First-principles data

[HSE06 hybrid DFT] C15H18O3S (P21): computed band gap = 4.81 eV
[r2SCAN meta-GGA] Sr8Cu3In4N5 (Immm): computed band gap = 0.00 eV
[HSE06 hybrid DFT] Hf3ZrO8 (I-42m): computed band gap = 6.15 eV
[SOGGA11-X] BaTiPb2O6 (P4mm): computed band gap = 3.33 eV
[HSE06 hybrid DFT] In2Ga2AlP5 (I-4m2): computed band gap = 2.21 eV
[HSE06 hybrid DFT] PbB2GeO6 (R-3): computed band gap = 5.51 eV
[HSE06 hybrid DFT] NaCmPo2 (R-3m): computed band gap = 1.60 eV
[HSE06 hybrid DFT] Cu2CdSiTeS3 (Cm): computed band gap = 1.73 eV
[DFT (PBEsol)] double perovskite Cs2NaFeCl6 (Fm-3m): computed band gap = 0.70 eV; vs measured: optical gap 2.1 eV (roughly, at room temperature, by optical absorption and photoluminescence, on a single crystal)
[r2SCAN meta-GGA] KTi6Bi2 (P4/mmm): computed band gap = 0.00 eV
[HSE06 hybrid DFT] Sr2BeO3 (Cmce): computed band gap = 5.50 eV
[r2SCAN meta-GGA] W15CoRu48 (Fmm2): computed band gap = 0.00 eV
[HSE06 hybrid DFT] Ag2ZnSiTe4 (I-4): computed band gap = 1.53 eV
[r2SCAN meta-GGA] FeNiAs6 (C2/m): computed band gap = 0.00 eV
[HSE06 hybrid DFT] Rb2MgBr3Cl (Immm): computed band gap = 5.37 eV
[HSE06 hybrid DFT] Mg2CdO3 (P-3m1): computed band gap = 3.64 eV
[DD-PBE0+SOC] SrCaO4 (C2/m): computed band gap = 5.95 eV
[HSE06 hybrid DFT] CaMoO3 (C2/c): computed band gap = 1.33 eV
[r2SCAN meta-GGA] Ba3Pd4P4 (Pmmm): computed band gap = 0.00 eV
[HSE06 hybrid DFT] CsNdCr2O8 (P2/c) (remark: 4f levels left out): computed band gap = 4.39 eV
[HISS] In3AlPAs3 (R3m): computed band gap = 1.53 eV
[PBE0-1/3] Ba2ZrGeO6 (Fm-3m), same cell size and shape as Ba2ZrSnO6: computed band gap = 6.10 eV
[DFT (PBEsol)] Ca2AgIn (Fm-3m), (110) facet, 5.3 Å thick film: computed band gap = 0.00 eV
[HSE06 hybrid DFT] BaCaS2 (R-3m), +1.6% biaxial strain parallel to (0001): computed band gap = 3.06 eV